{"compound": "Na2N", "space_group": "Fmmm, orthorhombic", "method": "rev-vdW-DF2", "average volume per atom [A^3/atom]": 24.6}
{"compound": "Hg2ZnSe3", "space_group": "Cc", "method": "r2SCAN+rVV10", "average volume per atom [A^3/atom]": 26.6}
{"compound": "ZnNiFeO(PO4)2", "space_group": "Pnma", "method": "r2SCAN+U", "average volume per atom [A^3/atom]": 11.2}
{"compound": "VO2(R)", "method": "HSE12s", "average volume per atom [A^3/atom]": 9.6, "measured": "volume = 9.77 Å³/atom (diffraction)"}
{"compound": "TlSbF4", "space_group": "P21/c, monoclinic", "method": "DFT (r2SCAN)", "average volume per atom [A^3/atom]": 17.8, "measured": "volume = 18.04 Å³/atom (diffraction)"}
{"compound": "Mg6Hf2ZrIn3", "space_group": "C2/m", "system": "at 8 GPa", "method": "DFT (r2SCAN)", "average volume per atom [A^3/atom]": 19.3}
{"compound": "Fe6Co4NiPt", "space_group": "C2/m, monoclinic", "method": "PET-OMat-S (machine-learned potential)", "average volume per atom [A^3/atom]": 12.0}
{"compound": "Y4Zn3Al", "space_group": "Pmmm, orthorhombic", "method": "DFT (r2SCAN)", "average volume per atom [A^3/atom]": 22.9}
{"compound": "Ba7Bi2SbO2", "space_group": "I4/mmm, tetragonal", "method": "r2SCAN+rVV10", "average volume per atom [A^3/atom]": 34.5}
{"compound": "KCa2Br5", "space_group": "Immm, orthorhombic", "method": "r2SCAN+rVV10", "average volume per atom [A^3/atom]": 30.7}
{"compound": "Fe2PtCu", "space_group": "Pmmn, orthorhombic", "method": "DFT (r2SCAN)", "average volume per atom [A^3/atom]": 12.8}
{"compound": "BaMgOS", "space_group": "P63mc, hexagonal", "method": "SevenNet-l3i5 (machine-learned potential)", "average volume per atom [A^3/atom]": 23.2}